formula & symmetry & case & theory & remark & result & experimental value \\
\hline
ordered GaAl$_2$O$_5$ & Pnnm & hole transport & r²SCAN + spin-orbit coupling & The holes are so heavy that they may hop rather than move in bands, which the calculation assumes & thermopower S with 1e+18 carriers/cm³ at 900 K 835 μV K⁻¹; thermopower S with 1e+19 carriers/cm³ at 900 K 636 μV K⁻¹; thermopower S with 1e+20 carriers/cm³ at 900 K 438 μV K⁻¹; thermopower S with 1e+21 carriers/cm³ at 900 K 241 μV K⁻¹ & - \\
SrF2 & Pnma & (011) surface & r²SCAN & - & E$_{surf}$ 0.6 J/m2 & SrF2 (fluorite, Fm-3m): surface energy 0.356 J/m² (controlled cleavage) \\
CaGeN$_2$ & P4$_1$2$_1$2 & - & r²SCAN & without LO-TO splitting & highest Γ-point phonon frequency 804 cm^-1 & - \\
Pd$_{14}$NbZr & P4/mmm & - & r²SCAN & - & mean Bader charge on zirconium atoms 1.83 e; mean Bader charge on niobium atoms 1.57 e; mean Bader charge on palladium atoms -0.24 e & - \\
Ba$_3$Si$_4$P$_6$ & P2$_1$/m & - & r²SCAN + spin-orbit coupling & The undoped crystal's own electrons and holes change the coefficient by 10 μV/K or more up to 10¹⁹ per cm³ at 900 K, and the second set's often at heavier doping and lower temperature too. Those values hang on the gap, and on giving electrons and holes the same relaxation time. r2SCAN usually makes a gap too narrow. HSE06 gives these bands a gap of 1.08 eV & intrinsic Seebeck coefficient at 600 K with DOS scattering -136 μV K⁻¹; intrinsic Seebeck coefficient at 900 K with DOS scattering -204 μV K⁻¹ & - \\
ZnGaON & Pmc21 & - & r²SCAN & without LO-TO splitting & highest Γ-point phonon frequency 714 cm^-1 & - \\
MnKCs$_2$F$_6$ & Fm$\bar{3}$m & - & PBE+U & - & net spin moment 0.4 μB/atom & - \\
TiWB2 & Cmcm & - & r²SCAN & - & bulk modulus K 292 GPa & - \\
interface of In$_{0.625}$Al$_{0.25}$Ga$_{0.125}$As with In$_{0.1875}$Al$_{0.75}$Ga$_{0.0625}$As$_{0.8125}$Sb$_{0.1875}$ (substrate: InP(001)) & - & - & HSE06 + spin-orbit coupling & - & conduction-band offset (In$_{0.1875}$Al$_{0.75}$Ga$_{0.0625}$As$_{0.8125}$Sb$_{0.1875}$ minus In$_{0.625}$Al$_{0.25}$Ga$_{0.125}$As) 0.678 eV; valence-band offset (In$_{0.625}$Al$_{0.25}$Ga$_{0.125}$As minus In$_{0.1875}$Al$_{0.75}$Ga$_{0.0625}$As$_{0.8125}$Sb$_{0.1875}$) 0.0632 eV; computed bandgap of In$_{0.625}$Al$_{0.25}$Ga$_{0.125}$As 0.924 eV; computed bandgap of In$_{0.1875}$Al$_{0.75}$Ga$_{0.0625}$As$_{0.8125}$Sb$_{0.1875}$ 1.67 eV & - \\
ilmenite cadmium metastannate & - & - & HSE & - & computed minimum direct band gap 2.71 eV; computed fundamental gap including spin–orbit effects 2.63 eV & band gap 3.07 eV (ilmenite) \\
Sc3CoCu & Fmmm & - & r²SCAN & - & magnitude of the Cu quadrupole coupling constant 6.26 MHz; highest ν$_{NQR}$(Cu) 3.51 MHz & - \\
Sr4RhPd & C2/c & - & r²SCAN & - & mean Bader charge on strontium atoms 1.07 e; mean Bader charge on rhodium atoms -2.07 e; mean Bader charge on palladium atoms -2.21 e & - \\
Sc2Co3Sn & P63/mmc & - & r²SCAN & - & bulk modulus K 119 GPa & - \\
CsDyZnSe3 & Cmcm & (011) surface, ending in Zn over Se, Se, Se and Cs & r²SCAN+rVV10 & 4f levels left out & energy of filled surface states above the top of the valence band 0.12 eV; directionally averaged tensile surface stress 0.3 N/m & - \\
barium hexafluorostannate & R$\bar{3}$ & oxygen dopant on a fluorine site & r²SCAN with HSE06 band edges & - & zero-phonon line for hole capture in charge state -1 4.56 eV; E$_{rel}$ (h⁺ capture at q = -1) 1.61 eV; mean phonon energy of the q → q + 1 hole-capture transition with q = -1 42 meV; lower bound on the Huang–Rhys factor S for hole capture in charge state -1 38.4; classical activation barrier to radiationless hole capture at a centre of charge -1 1.35 eV; peak emission energy E$_{em}$ for hole capture at charge -1 (if radiative) 2.95 eV & - \\
perovskite VYO$_3$ & Pnma & inner-shell 3d5/2 electrons of Y atoms & HSE & - & core-electron binding energy (CEBE) measured from the VB top 155.31 eV & - \\
Ca$_5$SrS$_6$ & C2/m & strontium on the calcium site, site 4g at 0 0.33 0, in the growth that favours it most & r²SCAN with HSE06 band edges & - & defect formation energy at the valence band maximum (q = 0) 0.09 eV & - \\
Mg3TeO6 & R-3 & C on O's site, site 18f at 0.03 0.2 0.4 & r²SCAN with HSE06 band edges & further charges may be stable & trap level E$_t$ − E$_v$ (4+/3+) 1.59 eV; trap depth E$_c$ − E$_t$ (4+/3+) 3.51 eV; trap level E$_t$ − E$_v$ (3+/2+) 1.72 eV; trap depth E$_c$ − E$_t$ (3+/2+) 3.38 eV; trap level E$_t$ − E$_v$ (2+/+) 2.51 eV; trap depth E$_c$ − E$_t$ (2+/+) 2.59 eV & - \\
Sr3InP & C2/m & - & r²SCAN+rVV10 & - & bulk modulus K 22 GPa & - \\
AlBaGe$_3$ & Fmm2 & - & r²SCAN & - & 4p-projected electron count per Ge site in the occupied bands 2.9; normalized first moment of the occupied Ge 4p projected density of states about E$_F$ -3.22 eV & - \\
YCe$_2$Li$_3$Se$_6$ & C2/m & - & r²SCAN & - & energy of cohesion 4.60 eV atom⁻¹; D$_{calc}$ 4.83 g/cm³ & - \\
Co$_6$FeTi$_5$ & Immm & - & r²SCAN & - & d ln M/d ln V 1.27; bulk modulus 167 GPa & - \\
ordered Hf$_{0.2}$Zr$_{0.8}$N & I4/m & - & r²SCAN & - & reflectivity at 450 nm 82 %; reflectivity at 550 nm 93 %; reflectivity at 633 nm 95 %; reflectivity at 650 nm 95 % & - \\
GaRuCa$_2$ & R3m & - & GGA-PBEsol & - & cell volume per atom 27 Å³ per atom & - \\
Mg$_2$Ca$_2$As$_2$O & I4/mmm & - & r²SCAN & - & Ca-site V$_{zz}$ -0.64 ×10²¹ V/m²; electric field gradient asymmetry η at the calcium nucleus 0.00; magnitude of the Ca quadrupole coupling constant 0.631 MHz; highest ν$_{NQR}$(Ca) 0.135 MHz; Mg-site V$_{zz}$ -1.81 ×10²¹ V/m²; electric field gradient asymmetry η at the magnesium nucleus 0.11 & - \\
GaMnSr$_2$Te$_5$ & Cmc2$_1$ & - & r²SCAN+rVV10 & - & absolute local spin moment on Mn including SOC 4.18 Bohr magnetons; net spin moment μ$_S$ from a spin-orbit calculation 4.06 μB per formula unit & - \\
chalcopyrite copper aluminum telluride & - & -0.75% uniaxial strain along [001] & TASK & - & computed smallest direct gap 2.330 eV & unstrained CuAlTe2 (chalcopyrite, I-42d): band gap 2.06 eV (300 K) \\
TiPt8 on ZnO(10-10) & - & - & r²SCAN & - & specific interfacial energy 0.65 J/m2 & - \\
C$_4$N$_5$S$_3$ & P$\bar{1}$ & - & HSE06+D3(BJ) & - & cell volume per atom 14 Å³ per atom & volume 14.26 Å³/atom (293 K, diffraction) \\
Mo$_4$AlTe$_4$Se$_4$ & F$\bar{4}$3m & - & r²SCAN & - & net spin moment 0.1 μB/atom & - \\
In$_2$Zr$_4$N & I4$_1$/amd & neutral zirconium vacancy, site 8e at 0 0.25 0.79, Zr-rich & r²SCAN & - & unrelaxed E$_{form}$ 2.09 eV; total magnetic moment change ΔM 0.0 Bohr magnetons & - \\
BaAsF$_7$ & P$\bar{1}$ & electron carriers & HSE06 + spin-orbit coupling & - & thermopower S with 1e+18 carriers/cm³ at 600 K -571 μV K⁻¹; thermopower S with 1e+19 carriers/cm³ at 600 K -374 μV K⁻¹; thermopower S with 1e+20 carriers/cm³ at 600 K -187 μV K⁻¹; thermopower S with 1e+21 carriers/cm³ at 600 K -53 μV K⁻¹ & - \\